{"compound": "MgZn4S3Se2", "space_group": "R3m", "method": "r²SCAN", "volume per atom [Å^3/atom]": 21.4}
{"compound": "B2 CaO", "measured": "CaO (Fm-3m): volume = 13.95 Å³/atom (298 K, diffraction)", "method": "SCAN", "volume per atom [Å^3/atom]": 12.2}
{"compound": "rhombohedral Lu4Sr3O9", "space_group": "R32", "method": "r2SCAN+D3(BJ)-ATM", "volume per atom [Å^3/atom]": 15.2}
{"compound": "orthorhombic TaHfN2", "space_group": "Pbcm", "method": "r²SCAN", "volume per atom [Å^3/atom]": 11.1}
{"compound": "rhombohedral TlSrBaRbI6", "space_group": "R3", "method": "optB88-vdW", "volume per atom [Å^3/atom]": 50.8}
{"compound": "A15 GaV3", "method": "SCAN", "volume per atom [Å^3/atom]": 13.4}
{"compound": "rhombohedral Gd2C", "space_group": "R-3m", "method": "CHGNet 0.3.0 (machine-learned potential)", "volume per atom [Å^3/atom]": 24.5}
{"compound": "trigonal VTi2C3", "space_group": "P-3m1", "method": "r²SCAN", "volume per atom [Å^3/atom]": 9.7}